[r²SCAN] Ca2InGa6 (space group P-3m1): R(450 nm) = 64 %, R(550 nm) = 69 %, R(633 nm) = 71 %, R(650 nm) = 71 %
[r2SCAN with HSE06 band edges] ZnAs2 (space group P21/c), S on As's site, site 4e at 0.07 0.74 0.89, in the growth that favours it most: defect formation energy with EF halfway between the VBM and CBM = 1.55 eV
[r2SCAN+rVV10] Ta2PdSe2S4 (space group C2/m): wavelength of the dip in reflectivity = 740 nm, R at the reflectance dip = 31 %
[r²SCAN] La2Y4Sn3O2 (space group I4/mmm): principal EFG component Vzz at the O site = 0.04 ×10²¹ V/m², η of the EFG at O = 0.00, O quadrupolar coupling magnitude = 0.026 MHz, frequency of the uppermost O NQR line = 0.008 MHz
[r2SCAN+rVV10] C24H20AlCl4P (space group #82): principal EFG component Vzz at the Cl site = 11.2 ×10²¹ V/m², η of the EFG at Cl = 0.03, Cl quadrupolar coupling magnitude = 22.2 MHz, frequency of the uppermost Cl NQR line = 11.1 MHz
[r²SCAN] Sc2Pt2Pd2ZnCd (space group P-4m2), 1 + 1 superlattice: mass density = 11.02 g/cc, average nearest-neighbor distance = 2.779 angstrom, length of lattice vector a = 4.190 angstrom, cell length c = 7.471 angstrom, avg. distance from Zn to its 12 NNs = 2.824 angstrom, avg. distance from Cd to its 12 NNs = 2.895 angstrom
[r²SCAN] FeCo5Ir6 (space group #10): ΔEf = 0.03 eV atom⁻¹
[r2SCAN+rVV10] BiScO3(010) [Cc]/InP(110) [F-43m]: ideal work of separation = 0.97 J/m², minimum interfacial distance = 2.11 angstrom, interface dipole potential = -1.19 eV
[r2SCAN+rVV10] TaCuTe5 (space group Cmcm): volume = 27.6 Å³ per atom
[HISS] NbPt (space group P4/mmm): near-Fermi-level density of states (DOS, window half-width ≈ 0.4 eV) = 0.407 states/eV per atom
[r²SCAN] Mg3Ga2Cr12Se24 (space group #119): 300 K effective density of valence-band states NV = 2.2e+20 cm⁻³, ΔE to next VB (same spin) = 0.00 eV, energy separation between the spin-up and spin-down valence-band maxima = 0.25 eV
[HSE06] Ba2Au (space group #141), Zn-for-Au substitution, sublattice concentration 1/8: near-Fermi-level density of states (DOS, window half-width ≈ 0.4 eV) = 0.758 states/eV per atom
[r²SCAN] CoNiSi4 (space group #166): magnetization M = 0.00 μ_B/atom
[r2SCAN shifted to the HSE06 gap] CaAcAsH2 (space group #63): calculated E_onset − Eg = 0.56 eV, absorption threshold for vertical transitions at α = 10 μm⁻¹ = 2.26 eV, direct optical absorption coefficient α at λ = 589 nm = 5.7 per μm, ideal solar conversion efficiency of a 0.5 micron thick PV cell without phonon-assisted absorption = 18.4 %
[r2SCAN, Reuss's bound at 300 K] rock-salt CaO (space group Fm-3m): BR (300 K, r2SCAN) = 111.1 GPa [lab value: bulk modulus = 111.2 GPa (powder)]
[r²SCAN] pyrite-type RuS2 (space group #205): Froehlich coupling parameter of the electron polaron = 0.124, e⁻ polaron binding energy = 6.1 meV, polaronic electron mass = 0.38 m0, hole polaron coupling constant (Froehlich alpha) = 0.258, stabilisation energy of the hole polaron = 13 meV, hole effective mass including the polaron correction = 1.6 m0
[r²SCAN] Be2Si2C3 (space group #115): mass density = 2.98 g/cc, decomposition energy ΔEd (compound minus competing phases) = 27 meV atom⁻¹, atomisation energy per atom = 5.95 eV atom⁻¹
[r²SCAN] LaMn4P12 (space group #204): lanthanum 5d occupation number per atom = 2.2, DOS-weighted average of E − EF over occupied La 5d states = -4.86 eV, lanthanum 4f occupation number per atom = 0.3, DOS-weighted average of E − EF over occupied La 4f states = -2.04 eV, manganese 3d occupation number per atom = 5.9, DOS-weighted average of E − EF over occupied Mn 3d states = -2.47 eV
[r2SCAN+U+rVV10] NH4V(HPO3)2 (space group #36): principal EFG component Vzz at the N site = 0.72 ×10²¹ V/m², η of the EFG at N = 0.92, N quadrupolar coupling magnitude = 0.356 MHz, frequency of the uppermost N NQR line = 0.349 MHz, principal EFG component Vzz at the V site = -7.24 ×10²¹ V/m², η of the EFG at V = 0.62
[MACE-MPA-0+D3(BJ) (machine-learned potential)] TiS2 (space group #137): volume = 24.3 Å³ per atom [lab value: TiS2 (C2/m): volume = 39.12 Å³/atom (diffraction)]
[r2SCAN shifted to the HSE06 gap] ZnHfO3 (space group #167): refractive index in the long-wavelength limit = 2.01, electronic part of the relative permittivity (εel) = 4.03, real part of the complex refractive index at 589 nm = 2.04, birefringence in the long-wavelength limit = 0.036, birefringence at 589 nm = 0.038, Abbe number (νd) = 42
[HSE06] KLi2CuF8 (space group #2): calculated bandgap energy = 1.75 eV
[r²SCAN] CaSiP2 (space group #92), temp. 600 K: median phonon mean free path for heat conduction = 14 nm, median group speed of heat-conducting phonon modes = 3.1 km/s, median τ of heat-carrying phonons = 4.2 ps
[HSE06] Y4Al2O9 (space group #14), Y interstitial (remark: further charges may be stable): trap level Et − Ev (+3/+2) = 4.79 eV, trap depth Ec − Et (+3/+2) = 1.24 eV, trap level Et − Ev (+2/+1) = 4.93 eV, trap depth Ec − Et (+2/+1) = 1.10 eV, trap level Et − Ev (+1/0) = 5.21 eV, trap depth Ec − Et (+1/0) = 0.83 eV
[GGA-PBEsol] In4BAs4Sb (space group R3m), at 3 GPa: softest optical mode frequency at q = 0 (negative if unstable) = 22.90 1/cm
[r²SCAN] SrZrO3 (space group #99): ε(0) = 104.0 [lab value: SrZrO3 (Pnma): static permittivity = 38 (ceramic, 293 K, at 1 MHz)]
[HSE06] rock-salt InSe (space group Fm-3m): volume = 25.1 Å³ per atom
[r²SCAN] AgGaOS (space group #14): effective mass of electrons = 0.32 m0
[r2SCAN+rVV10 with HSE06 band edges] CuGaTeSe (space group #9), F-for-Se substitution, at the defect's most favorable μ limit: formation energy in the +1 charge state with the Fermi level at the valence band maximum = 1.41 eV, formation energy in the -1 charge state with the Fermi level at the valence band maximum = 2.60 eV
[r2SCAN+rVV10] Na3Ce2NpSe6 (space group #12): ΔE to next VB (same spin) = 0.00 eV, energy separation between the spin-up and spin-down valence-band maxima = 1.67 eV
[HSE06 + SOC] Lu3BC3 (space group Cmcm), electrons: thermoelectric power (TEP) at room temperature with doping of 1e+18 per cubic centimetre = 9 μV/K, thermoelectric power (TEP) at room temperature with doping of 1e+19 per cubic centimetre = 9 μV/K, thermoelectric power (TEP) at room temperature with doping of 1e+20 per cubic centimetre = 9 μV/K, thermoelectric power (TEP) at room temperature with doping of 1e+21 per cubic centimetre = -17 μV/K
[anisotropic Eliashberg theory in r2SCAN] BaPd2In3 (space group #191), spin-orbit: if heavy: anisotropic Eliashberg Tc (r2SCAN, with any spin-orbit correction) = 3.6 K